Q: What does r2SCAN meta-GGA give for BaNi₂Ga₃ (space group Cmcm)?
A: The imaginary part of the interband dielectric function at 0.5 eV is 79, the imaginary part of the interband dielectric function at 0.75 eV is 49, the imaginary part of the interband dielectric function at 1 eV is 29, the imaginary part of the interband dielectric function at 1.25 eV is 24, the imaginary part of the interband dielectric function at 1.5 eV is 18 and the imaginary part of the interband dielectric function at 2 eV is 16.

Q: What does r2SCAN meta-GGA give for YNb₂Co₂ (space group I4/mmm)?
A: The nearest-neighbour Co–Co distance is 2.40 angstrom, the Nb–Co nearest-neighbor distance is 2.47 angstrom and the Y–Nb nearest-neighbor distance is 3.24 angstrom.

Task: estimate the r²SCAN+U+rVV10 result for PbCuO2 (space group P-3m1).
Answer: average volume per atom 17 A^3/atom

Task: estimate the r2SCAN meta-GGA result for Na₃Sc₂Pb₃(101̄1) surface (space group P6₃/mcm).
Answer: work function Φ 3.1 eV

Task: estimate the r2SCAN meta-GGA result for Mg₃MoN₄(213) surface (space group I4̄2m) (remark: may be polar).
Answer: surface energy 2.1 J m⁻²

Q: What does r2SCAN meta-GGA give for HfTiN (space group Pmn2₁)?
A: The D(E_F) with spin-orbit interaction is 0.44 per eV per atom and the atomisation energy per atom including spin-orbit effects is 6.52 eV/atom.

Task: estimate the r²SCAN+rVV10 result for Cd(NO₃)(OH)·H₂O (space group Pbca).
Answer: energy above hull (E_hull) 0.0 meV atom⁻¹, E_coh 3.66 eV/atom and calculated density 3.46 g/cm^3

Q: What does r2SCAN meta-GGA give for Mo₂CoB₂ (space group Immm)?
A: The relative change in cell parameter a (%) for a relative volume change of 1% is 0.31, the per cent change in b-axis length for a unit-cell volume change of 1 per cent is 0.34 and the percent c-axis strain at 1% volumetric strain is 0.35.

Q: What does a hydrogen-like model (on r²SCAN+rVV10's band mass) give for interstitial Cu in MgHg4Se5 (space group I-4m2) (remark: a hydrogen-like estimate)?
A: The donor CTL below the CB minimum is 0.00 eV and the min(E_T − E_V, E_C − E_T) for the deepest defect level is 0.00 eV.

Q: What does r2SCAN meta-GGA give for SrYPt₄ (space group F4̄3m)?
A: The D(E_F) with spin-orbit interaction is 0.82 per eV per atom.

Q: What does r²SCAN+rVV10 give for C₄H₁₈Cl₃GdN₆O₈ (space group C2/c)?
A: The theoretical band gap is 4.8 eV.

Q: What does HSE06 hybrid DFT give for Cs3MoF6 (space group I4/mmm)?
A: The theoretical band gap is 3.0 eV.

Task: estimate the r²SCAN+rVV10 with HSE06 band edges result for the 2D heterostructure SnS/Mo₀.₅W₀.₅S₂.
Answer: conduction band discontinuity ΔE_c (positive if higher in SnS) 0.932 eV

Task: estimate the r²SCAN+rVV10 result for Y₂Ni₂S₅ (space group P4/mmm).
Answer: ΔE_f -1.3 eV/atom

Task: estimate the r2SCAN meta-GGA result for Ba3Pt8In (space group R3m).
Answer: main component V_zz of the EFG tensor at In -1.07 ×10²¹ V/m², EFG asymmetry parameter η at the In site 0.00, modulus of the indium nuclear quadrupole coupling e²Qq/h 19.9 MHz and In NQR frequency ν_NQR (highest line) 3.32 MHz

Q: What does r²SCAN+rVV10 give for YAgTe₂ (space group P4̄2₁m)?
A: The bulk elastic modulus is 47 GPa.

Task: estimate the r²SCAN with HSE06 band edges result for the Lu self-interstitial (Luᵢ) in Lu₂WO₆ (space group P2/c) (under the most favorable growth conditions for the defect).
Answer: defect formation energy ΔH_D,q (q = +3, E_F = E_V) -4.74 eV and defect formation energy ΔH_D,q (q = +2, E_F = E_V) -1.32 eV

Task: estimate the HSE06 hybrid DFT result for Te-site Cl (Cl_Te) in zinc-blende cadmium telluride.
Answer: μ_spin(q = +1) 0 μ_B

Task: estimate the r2SCAN meta-GGA result for AgAu4Al (space group Cmmm).
Answer: imaginary part of the interband dielectric function at 0.5 eV 101, imaginary part of the interband dielectric function at 0.75 eV 50, imaginary part of the interband dielectric function at 1 eV 28, imaginary part of the interband dielectric function at 1.25 eV 18, imaginary part of the interband dielectric function at 1.5 eV 14 and imaginary part of the interband dielectric function at 2 eV 8.2

Task: estimate the r2SCAN meta-GGA result for UCo₂Si₂ (space group I4/mmm).
Answer: free-carrier plasma energy without interband screening 3.89 eV, lowest principal unscreened plasma frequency 3.68 eV, lowest-energy plasmon 17.23 eV, total solar absorptance of an opaque surface 48 %, luminous transmittance of a 10 nm thick film 25 % and spectral width of the indefinite-permittivity range 0.00 eV

Task: estimate the HSE12s result for HfSeH₂ (space group R3m).
Answer: average volume per atom 12 A^3/atom

Q: What does r2SCAN meta-GGA give for LaCu2Si2 (space group I4/mmm)?
A: The ΔE_f is -0.6 eV/atom.

Task: estimate the HSE06 hybrid DFT result for CaFe2O4-type strontium yttrium oxide.
Answer: theoretical band gap 5.3 eV
As measured, it has a band gap of 6.1 eV (vacuum-ultraviolet reflectance).

Q: What does r2SCAN meta-GGA give for NbRh in contact with AlN(101̄0)?
A: The interfacial energy γ is 1.90 J m⁻².